DFT results

Compound & Symmetry & System & experimental value & Functional & Remark & Result \\
\hline
Ca$_{2}$(Se$_{2}$O$_{5}$)(SeO$_{3}$) & P$\bar{1}$ & T = 300 K & - & r2SCAN & - & lattice heat conductivity 1.5 W/(m·K); k$_{L}$ (no isotope scattering) 1.5 W/(m·K); lattice thermal conductivity κ$_{L}$ for 100 nm grains 1.2 W/(m·K); lattice component of thermal diffusivity 0.68 mm²/s; isochoric volumetric heat capacity 2.13 MJ/(m³ K); C$_{v}$-weighted anharmonic phonon linewidth as % of frequency 3.4 \\
Cu2HgIn2S5 & Cm & (010) surface & - & r2SCAN+rVV10 & - & surface energy per unit area 0.61 J m⁻² \\
melt-quenched amorphous Hf$_{21.4}$La$_{18.3}$O$_{40.4}$N$_{19.9}$ & - & - & - & r2SCAN+rVV10 & a learned potential made the glass & constant-volume specific heat (harmonic approximation, 100 K) 0.134 J g⁻¹ K⁻¹; constant-volume specific heat (harmonic approximation, 150 K) 0.187 J g⁻¹ K⁻¹; constant-volume specific heat (harmonic approximation, 200 K) 0.226 J g⁻¹ K⁻¹; constant-volume specific heat (harmonic approximation, 250 K) 0.255 J g⁻¹ K⁻¹; constant-volume specific heat (harmonic approximation, 300 K) 0.274 J g⁻¹ K⁻¹; constant-volume specific heat (harmonic approximation, 400 K) 0.299 J g⁻¹ K⁻¹ \\
low-temperature 4H-SrMnO$_{3}$ & - & - & SrMnO3 (cubic perovskite, Pm-3m): electronic permittivity 7.6 (ceramic, 300 K, infrared reflectivity above the phonon frequencies) & r2SCAN+U and HSE06 & has imaginary modes & ε$_{∞}$ 5.32; index of refraction 2.31; linear birefringence 0.304; electronic zero-frequency reflectivity R(0) 0.156; electronic dipole polarizability 8.23 Å³ per formula unit; frequency of the highest polar LO mode 819 cm^-1 \\
Hg$_{2}$PO$_{3}$F & Ibam & - & - & r2SCAN & - & energy spacing of the two uppermost valence bands 0.55 eV \\
κ-Al$_{2}$O$_{3}$ & - & missing Al atom (v$_{Al}$), Wyckoff position 4a (0.18, 0.35, 0.2) & - & r2SCAN with HSE06 band edges & - & number of unpaired electrons (q = +2) 1; number of unpaired electrons (q = +1) 0.00; number of unpaired electrons (q = -2) 1; number of unpaired electrons (q = -3) 0.00 \\
Mg$_{2}$PdZn & Cmcm & - & - & r2SCAN & - & ΔH$_{f}$ -0.47 eV per atom \\
Ti5SiSb2 & I4/mcm & - & - & r2SCAN & - & calculated E$_{g}$ 0.00 eV \\
NH$_{4}$VBP$_{2}$O$_{8}$(OH) & P2$_{1}$/c & - & - & r2SCAN+U & - & incompressibility 46 GPa \\
zincblende CdTe & - & Ga substituting for Cd next to H at an interstitial site (Ga$_{Cd}$–H$_{i}$) & - & HSE06 & - & metastable (2+/+) thermodynamic transition level above the valence band edge 0.85 eV; metastable (2+/+) thermodynamic transition level below the conduction band edge 0.66 eV; metastable (+/0) thermodynamic transition level above the valence band edge 0.38 eV; metastable (+/0) thermodynamic transition level below the conduction band edge 1.13 eV \\
Ca$_{3}$DyBi$_{3}$ & Cc & - & - & r2SCAN+rVV10 & 4f levels left out & calculated E$_{g}$ 0.63 eV \\
SrPtIn (10$\bar{1}$0) surface & P$\bar{6}$2m & film 19.7 angstroms in thickness & - & r2SCAN & - & calculated E$_{g}$ 0.00 eV \\